Computed values

crystal & symmetry & case & measured & functional & remark & result \\
\hline
Sr3Al3N5 & P-1 & at 300 K & - & r²SCAN & - & cubic forces at classical thermal displacements percent of harmonic 14; four phonon percent of heat carrying phonons scattering 5; tunnelling percent of conductivity 7 \\
ZnGa2Se2S2 & C2 & electrons & - & r2SCAN + spin-orbit coupling & - & highest power factor over relaxation time (300 K) 2.6 ×10¹⁰ W/(m K² s); highest power factor over relaxation time (600 K) 10 ×10¹⁰ W/(m K² s); highest power factor over relaxation time (900 K) 23 ×10¹⁰ W/(m K² s) \\
orthoferrite SmFeO3 & Pnma & - & a = 5.591, b = 7.711, c = 5.402 Å (295 K, powder XRD, on the paper's own axes) & r2SCANh & - & lattice constant a 5.610 Å; lattice constant b 7.681 Å; lattice constant c 5.367 Å \\
rhombohedral IrPd$_2$Sc$_4$Zn & No. 166 & - & - & r²SCAN & - & electrons per atom (filled shells, Sc 3d) 1.9; band centre from the Fermi level (filled shells, Sc 3d) -2.35 eV; electrons per atom (filled shells, Ir 5d) 8.1; band centre from the Fermi level (filled shells, Ir 5d) -2.95 eV; electrons per atom (filled shells, Pd 4d) 9.3; band centre from the Fermi level (filled shells, Pd 4d) -3.66 eV \\
tetragonal Au$_2$La$_2$Zn & No. 127 & - & - & r²SCAN & - & quadrupole coupling size (Zn) 6.66 MHz; highest NQR line (Zn) 2.00 MHz \\
tetragonal Al$_2$CoMn & No. 123 & - & - & r²SCAN & - & net moment 0.63 μB/atom \\
monoclinic Ag$_2$Ca$_8$Rh & No. 12 & - & - & r²SCAN & - & bulk modulus 23 GPa \\
glassy Se$_{51}$Te$_{34}$As$_{15}$ & - & - & - & r2SCAN+rVV10 & a learned potential made the glass; this method failed its lab check; its conductivities tend to be low & Allen-Feldman thermal conductivity at 300 K 0.139 W/(m K); thermal diffusivity at 300 K 0.112 mm²/s \\
tetragonal Cu$_2$Ni$_5$Ti & No. 139 & +0.8% biaxial strain in the (001) plane & - & r²SCAN & - & strain normal to the (001) plane -1.190 % \\
Ca2Bi2O7 & Imma & - & - & r2SCAN + spin-orbit coupling & The undoped crystal's own electrons and holes change the coefficient by 10 μV/K or more up to 10¹⁹ per cm³ at 900 K, and the second set's often at heavier doping and lower temperature too. Those values, of which some even have their sign reversed, hang on the gap, and on giving electrons and holes the same relaxation time. r2SCAN usually makes a gap too narrow. HSE06 gives these bands a gap of 1.93 eV & undoped Seebeck coefficient (600 K) -721 μV/K; undoped Seebeck coefficient (900 K) -495 μV/K \\
trigonal Br$_3$FH$_2$Sc$_2$ & No. 156 & - & - & r2SCAN+D3(BJ) & - & mean electron mass 3.23 m_e \\
triclinic C$_{10}$H$_7$F$_3$N$_2$O$_2$S & No. 2 & - & - & r2SCAN+rVV10 & - & hole mass (at 24° from [101]) 6.7 m_e; hole mass (at 11° from [10−1]) 11 m_e \\